RaCaBr4 in P2/c; r2SCAN+rVV10 shifted to the HSE06 gap; long-wavelength refractive index 1.78; ε_inf 3.16; RI at 589 nm 1.81; optical birefringence (λ → ∞) 0.017; birefringence at 589 nm 0.019; V-number 35
Mg2HfPt9 in P4/mmm; r²SCAN; N(EF) with SOC 0.75 per eV per atom; cohesive energy with SOC 5.43 eV atom⁻¹
Ir5Ni in P4/mmm; GGA-PBEsol; V/N 13.5 Å³ per atom
Tl3La3ZrS8 in R-3m; r2SCAN+rVV10; ΔE_hull 63 meV atom⁻¹; crystal binding energy relative to isolated atoms 5.09 eV atom⁻¹; ρ 5.21 g cm⁻³; formation energy with SOC -1.701 eV atom⁻¹
YMg3Ag2 in P6_3/mmc; r²SCAN; bare intraband plasma frequency ħω_p 4.43 eV; lowest unscreened intraband plasma energy over electric-field directions 4.21 eV; first (lowest) plasmon energy 11.25 eV; plasmonic figure of merit −ε′/ε″ at 633 nm 0.89; total solar absorptance of an opaque surface 31 %; visible transmittance T_vis at a film thickness of 10 nm 34 %
C2H10N2O6P2Zn2 in P21/c, N vacancy; DD-RSH-CAM; (+/-) charge transition level above the VBM 5.76 eV; (+/-) charge transition level below the CBM 4.09 eV
BaAgGaSn2 in I4mm; HSE; V/N 26.7 Å³ per atom
KPbSnBr5 in C2/c; r2SCAN+rVV10; V/N 36.8 Å³ per atom
BiSbAs in C2/m; r2SCAN+rVV10; single-layer electron affinity 3.74 eV; layer thickness between outermost atomic planes 1.82 angstrom; basal spacing of the crystal 3.84 angstrom; nearest atom-pair distance across the interlayer gap 3.29 angstrom
Mo3Rh2Co in P-6m2, at 2 gigapascals; PBEsol+DMFT; largest persistent d-electron local moment in the paramagnet 0.390 Bohr magnetons; largest equal-time local magnetic moment of any d shell 1.779 Bohr magnetons; quasiparticle mass renormalization 1.344
CaGa2Te4 in I422; r2SCAN+rVV10; average Bader charge of Ca 1.52 e; average Bader charge of Ga 0.69 e; average Bader charge of Te -0.72 e
EuReH9 in P6_3/mmc; r²SCAN; on-site magnetic moment m_Eu 6.76 Bohr magnetons
YHgIn2 in P4/mmm; r²SCAN; average atomic basin volume of yttrium from Bader analysis 16.8 Å^3; average atomic basin volume of mercury from Bader analysis 27.8 Å^3; average atomic basin volume of indium from Bader analysis 25.7 Å^3
Ti5VC6 in C2/m, neutral vanadium vacancy, V-rich; r²SCAN; ΔEf without atomic relaxation 8.62 eV; ΔM_tot 0.0 Bohr magnetons
BiCmI6 in C2; r2SCAN+rVV10; number of electrons in occupied 5p states per I atom 5.2; centre of gravity of the occupied I 5p states with respect to the top of the valence band -1.36 eV
Hf3Zr3AlBi2 in P-62m; r²SCAN; N(EF) with SOC 0.20 per eV per atom
TiAu3Al2 in P6_3/mmc; r²SCAN; V/N 16.7 Å³ per atom
Zn2BiSbO6 in R-3; SevenNet-0 (machine-learned potential); stiffness matrix element C44 44.57 GPa; Poisson's ratio (Voigt–Reuss–Hill average) 0.351; longitudinal wave speed cL in a polycrystal 5.206 km s⁻¹; aggregate shear-wave velocity VS 2.496 km s⁻¹; Debye temperature ΘD from the average sound velocity 350.9 K
Ba3SbBO3 in P6_3/mmc; r2SCAN+U ΔSCF, scaled to measurement; estimated lowest 4f→5d absorption energy of Ce³⁺ 2.58 eV
KPdNpSe3 in Cmcm; r2SCAN+rVV10; N(EF) 0.42 per eV per atom
Fe11O12 in P-1; r2SCAN+U shifted to the HSE06 gap; theoretical offset of the absorption onset above the band gap 0.02 eV; E_onset (direct absorption, α = 10/μm) 2.27 eV; α_direct at λ = 589 nm 9.0 per μm; ideal PCE at 0.5 μm absorber thickness (direct transitions only) 25.1 %
AgSbF6 in P-31c; r²SCAN; r2SCAN band gap without spin-orbit coupling 2.33 eV
ZrTi2TaN4 in P2/m; r²SCAN; N(EF) 0.41 per eV per atom
BaAl2O4 in Ama2; r²SCAN; effective e33 along the optimum direction 0.63 C/m2; maximum longitudinal piezoelectric strain constant 6.8 pC/N; highest shear-mode piezoelectric charge coefficient 8.7 pC/N; hydrostatic charge coefficient dh (absolute value) 0.6 pC/N; maximum longitudinal g coefficient 78.5 mV m/N; largest electromechanical coupling k_t² 3.7 %
spinel CdFe2O4 in Fd-3m; HSE; theoretical min. direct gap 3.46 eV; vs experiment: CdFe2O4 (alloy, Fd-3m): smallest direct gap = 2.1 eV (film, 130 nm, optical absorption)
PdAu8Sn2 in Immm; r²SCAN; 400–700 nm absorption cross section per volume of a sphere in water in the small-particle limit 20 μm²/μm³; 700–1350 nm absorption cross section per volume of a sphere in water in the small-particle limit 3.1 μm²/μm³
K3CeV2O8 in P-3m1; r2SCAN+U; theoretical band gap Eg 0.89 eV
Ba3La4O9 in R3; HSE; ε_inf 3.72; lowest optical phonon frequency at Γ 42 cm^-1; highest optical phonon frequency for q → 0 including the nonanalytic term 601 cm^-1
Sr2ScGeS5 in Cmc2_1; r²SCAN; V/N 23.4 Å³ per atom
Cu2Al2Te3Se in C2, (110) surface, ending in Te over Al, from the bulk band edges; HSE; surface electron affinity 3.58 eV
Fr2NaLaCl6 in Fm-3m; HSE; theoretical band gap Eg 6.49 eV
ordered La2Sn1.5Ge0.5O7 in R-3m; r²SCAN; enthalpy of formation -2.78 eV atom⁻¹